Cu2RhF6 (Pnnm)
functional: HSE06
size of the largest magnetic moment inside any copper atomic sphere: 0.46 μ_B

borcarite (Ca4Mg[B4O6(OH)6](CO3)2), electron carriers
functional: r²SCAN + SOC
highest power factor normalised by the relaxation time at room temperature: 4.9 ×10¹⁰ W/(m K² s)
highest power factor normalised by the relaxation time at 600 K: 7.1 ×10¹⁰ W/(m K² s)
highest power factor normalised by the relaxation time at 900 K: 7.1 ×10¹⁰ W/(m K² s)

Pb3O4 (Pbam), (001)-plane biaxial strain: -1%
functional: MACE-MPA-0+D3(BJ) (machine-learned potential)
volume per atom: 16.9 Å³/atom
experiment: unstrained Pb3O4 (P42/mbc): volume 18.20 Å³/atom (293 K, diffraction)

Pb6CdSTe6 (R3m)
functional: PBEsol
computed bandgap energy: 0.45 eV

Ba4AgSn3O12 (Im-3m)
functional: r2SCAN
D(E_F) with spin-orbit interaction: 0.06 per eV per atom

CoCrS2 (P-4m2)
functional: r²SCAN+rVV10
maximum spin moment within an atomic sphere: 2.61 μ_B

BaCoV2O8 (P-3)
functional: r²SCAN+U
phonon cutoff frequency: 949 cm-1
phonon band center: 394 cm-1
Debye temp. (from avg. phonon frequency): 756 K
largest frequency gap in the phonon band structure: 147 cm-1
zero-point vibrational energy (ZPVE): 73.3 meV atom⁻¹
isochoric specific heat capacity (298 K): 0.512 J g⁻¹ K⁻¹

NiPt(NH3)4(C2O4)2·4H2O (I222)
functional: r²SCAN+U+rVV10
5d-projected electron count per Pt site in the occupied bands: 8.6
centroid of the occupied Pt 5d PDOS (E_VBM = 0): -0.89 eV
2p-projected electron count per C site in the occupied bands: 1.9
centroid of the occupied C 2p PDOS (E_VBM = 0): -6.80 eV
2p-projected electron count per O site in the occupied bands: 4.8
centroid of the occupied O 2p PDOS (E_VBM = 0): -4.06 eV

double perovskite CaMnTi2O6 (P4_2mc)
functional: r²SCAN+U
average electron effective mass: 1.00 m₀

Zr2GeTe (P63/mmc)
functional: r²SCAN+rVV10
calculated density: 6.79 g/cm³
E_compound − E_competing phases: 217 meV atom⁻¹
cohesive energy per atom: 5.42 eV atom⁻¹
N(E_F): 0.55 per eV per atom

BaIn2O4 (P2_1/m), hole carriers
functional: HSE06 + SOC
300 K Seebeck coefficient when doped to 1e+18 carriers per cubic centimeter: 733 μV/K
300 K Seebeck coefficient when doped to 1e+19 carriers per cubic centimeter: 535 μV/K
300 K Seebeck coefficient when doped to 1e+20 carriers per cubic centimeter: 339 μV/K
300 K Seebeck coefficient when doped to 1e+21 carriers per cubic centimeter: 159 μV/K

RbLi3(NO3)4 (R32)
functional: r2SCAN
computed bandgap energy: 3.24 eV

Eu4PdCuZn2 (P-6m2)
functional: BEEF-vdW
computed bandgap energy: 0.00 eV

C15H12F3N3 (P-1)
functional: r²SCAN + SOC
hole-band spin splitting: 0.00 meV
valence-band spin-splitting coefficient α: 0.00 eV Å
spin-splitting energy ΔE (CB): 0.00 meV
conduction band spin splitting parameter α_c: 0.00 eV Å

Sc2RuGa (P4/mmm)
functional: r2SCAN
volume per atom: 17.3 Å³/atom

AgTe2 (Pnnm)
functional: r²SCAN+rVV10
C44: 11.0 GPa
C55: 13.7 GPa
C66: 24.3 GPa

Hf2SnB (P6_3/mmc)
functional: r2SCAN
average interband ε₂ between 800 and 2500 nm: 25

Ag3Cu3P2S8 (P1), Ag on the Cu site, 1a site (0.49, 0.84, 0.25), most favorable growth conditions for the defect
functional: r²SCAN with HSE06 band edges
formation energy E_f of the defect with charge 0 for a Fermi level at the top of the valence band: 0.03 eV
formation energy E_f of the defect with charge -2 for a Fermi level at the top of the valence band: 4.85 eV

LaPtSi3 (I4mm)
functional: r2SCAN
nearest-neighbour Pt–Si distance: 2.43 Å
nearest-neighbour La–Si distance: 3.17 Å

AgHg2AlTe4 (I-42m), electron carriers
functional: HSE06 + SOC
maximum S²σ/τ at room temperature for abs(S) ≥ 100 μV/K: 1.0 ×10¹⁰ W/(m K² s)
maximum S²σ/τ at 600 K for abs(S) ≥ 100 μV/K: 2.8 ×10¹⁰ W/(m K² s)
maximum S²σ/τ at 900 K for abs(S) ≥ 100 μV/K: 14 ×10¹⁰ W/(m K² s)

Ge2PtSe2Te2 (C2/m), free-standing 2D crystal, thickness of 3 layers
functional: HSE06+D3
cleaving energy: 0.26 J m⁻²

C26H20N2O8 (P-1)
functional: r²SCAN+rVV10
shear modulus μ: 4.8 GPa
E-modulus: 13.2 GPa
Poisson's ratio: 0.36
calculated density: 1.56 g/cm³
bulk modulus B: 12.9 GPa
universal elastic anisotropy (A_U): 13

AmB4O8 (C2/c)
functional: r2SCAN
volume per atom: 8.6 Å³/atom

KSmF4 (Pnma)
functional: r2SCAN
shear modulus μ: 33.2 GPa
E-modulus: 85.8 GPa
Poisson's ratio: 0.29
calculated density: 5.05 g/cm³
bulk modulus B: 67.8 GPa
universal elastic anisotropy (A_U): 0.29